DFT results

r²SCAN+rVV10 run on Li2RbCsCl4 (P4mm) finished: cell volume per atom = 26.5 Å3/atom
DFT (r2SCAN) run on PtRuLa2 (Pm-3m) finished: ρ = 10.19 g/cm³, cohesive energy Ec = 5.59 eV per atom, DOS(EF) = 0.31 per eV per atom
rSCAN run on Al2AsSb (P-4m2), -1% biaxial strain in the (001) plane finished: E_strained − E_unstrained = 1.716 meV per atom, mean biaxial stress (tension positive) = -1.056 GPa
r²SCAN+D4 run on POBr9 (P-1) finished: cell volume per atom = 32.6 Å3/atom
r²SCAN+rVV10 run on MoKrI3 (Pmma) finished: maximum atomic magnetic moment μ_max = 2.12 μ_B, saturation magnetisation μ_0M_s = 0.00 T, FM stabilisation energy against the most favourable competing order = -178 meV per magnetic atom
r²SCAN+rVV10 run on BiBaTeS2 (P21) finished: magnetic moment per atom = 0.00 μB per atom
DFT (PBE) run on YLi3As2 (P-3m1) finished: cell volume per atom = 17.6 Å3/atom
DFT (PBE) run on SrCaCd2 (Fm-3m) finished: cell volume per atom = 31.1 Å3/atom
r²SCAN+U run on lithium ferrite (P63mc) finished: maximum atomic magnetic moment μ_max = 3.91 μ_B, saturation magnetisation μ_0M_s = 0.40 T, FM stabilisation energy against the most favourable competing order = -192 meV per magnetic atom [experiment: LiFe5O8 (P4332): saturation magnetisation = 0.39 T (saturation)]
r²SCAN+rVV10 run on In2BaTe4 (Cccm) finished: cell volume per atom = 37.8 Å3/atom
DFT (r2SCAN) run on CoLi2H7 (Fmm2) finished: H Bader charge = -0.29 e
r²SCAN+rVV10 run on SnCuEu (P63/mmc) finished: ρ = 7.67 g/cm³, energy above the lowest-energy combination of other phases = 53 meV per atom, cohesive energy Ec = 3.84 eV per atom, DOS(EF) = 1.19 per eV per atom
r²SCAN+rVV10 run on ScTeCl (Cmcm) finished: calculated minimum direct energy gap = 0.99 eV
r²SCAN, from the Fermi surface run on Cu2MnSb (R-3m) finished: average plasma frequency = 5.15 eV
r²SCAN+rVV10 run on Mg4TlAsSe4 (R3m) finished: energy above the lowest-energy combination of other phases = 78 meV per atom
hybrid DFT (HSE06) run on MgGe(BO3)2 (R-3) finished: calculated band gap Eg = 6.60 eV
DFT (r2SCAN) run on EuB2O3F2 (Pnc2) finished: ρ = 5.55 g/cm³, energy above the lowest-energy combination of other phases = 60 meV per atom, cohesive energy Ec = 6.21 eV per atom
DFT (r2SCAN) run on Pt5Ru4Sb (Cmmm) finished: enthalpy of formation = -0.06 eV per atom
SevenNet-l3i5 (machine-learned potential) run on rock-salt scandium nitride (Fm-3m), (001)-plane biaxial strain: +2.25%, cell clamped out of plane finished: frequency of the lowest Γ-point optical mode (negative values denote imaginary frequencies) = 269.9 1/cm
DFT (PBEsol) run on fluorite-type strontium chloride, under biaxial strain of +3% in the (001) plane finished: frequency of the lowest Γ-point optical mode (negative values denote imaginary frequencies) = 126.1 1/cm, mean phonon thermal conductivity κph at a temperature of 300 K = 1.742 W/m-K, lattice thermal conductivity perpendicular to the c axis at room temperature = 1.718 W/m-K, c-axis lattice thermal conductivity at room temperature = 1.790 W/m-K, orientation-averaged phonon thermal conductivity at room temperature for isotopically pure material = 1.749 W/m-K [experiment: unstrained SrCl2 (Fm-3m): thermal conductivity = 2.3 W/(m K) (300 K), thermal conductivity = 2.11 W/(m K) (ceramic, 300 K, hot-pressed, impure, corrected for 3 vol% TiO2 opacifier)]
MACE-MPA-0 (machine-learned potential) run on Tl2O, sheet finished: enthalpy of formation = -0.67 eV per atom
hybrid DFT (HSE06) run on LuCrO3 (Pnma) finished: cell volume per atom = 10.6 Å3/atom
DFT (r2SCAN) run on silicon-II finished: ρ = 3.053 g/cm³, average nearest-neighbor distance = 2.477 Å, a-axis lattice constant = 4.769 Å, unit cell dimension c = 2.686 Å, d_min(Si–any atom) = 2.477 Å [experiment: Si (cubic, Fd-3m): density = 2.328 g/cm³ (300 K)]
PBEsol+D3(BJ) run on ZnMg3O4 (Pm-3m), under biaxial strain of -1% in the (001) plane (remark: doubtful) finished: harmonic average of the effective mass of holes over crystal directions = 0.759 mₑ
PBE+D3(BJ) run on portlandite CaH2O2, free-standing 2D crystal, thickness of 4 layers finished: cleavage energy = 0.52 J/m²
DFT (PBE) run on PtCd (P-6m2) finished: DOS within ~0.2 eV of EF = 0.543 states/eV per atom, average vF = 6.795 10⁵ m/s
hybrid DFT (HSE06) run on Co2HgO4 (Fd-3m) finished: calculated band gap Eg = 3.31 eV
DFT (PBEsol) run on NaCl-type lithium bromide finished: longitudinal wave speed cL in a polycrystal = 3.868 km/s, polycrystalline transverse sound velocity = 2.291 km/s, θD from elastic constants = 279.3 K [experiment: longitudinal speed of sound = 3.621 km/s (isotropic speed), transverse speed of sound = 2.083 km/s (rock salt, 295 K, Hill average of single-crystal elastic constants, ultrasonic pulse), Debye temperature = 249 K (NaCl structure, 298 K, from elastic constants)]
DFT (r2SCAN) run on Cs2LiTlF6 (P-3m1) finished: frequency of the lowest-lying optical mode = 46 1/cm, lowest IR-active phonon frequency = 51 1/cm, width of the negative-permittivity region between 30 and 330 cm⁻¹ = 0 1/cm
HSE06@PBE run on KLaTe2 (R-3m) finished: calculated minimum direct band gap = 2.824 eV
r²SCAN+rVV10 run on CsCu3Te2 (C2/m) finished: relative mass taken up as O2 in the first step = 1.7 %
r²SCAN+D4 run on Y2UO6 (P-3m1) finished: ρ = 7.44 g/cm³, energy above the lowest-energy combination of other phases = 24 meV per atom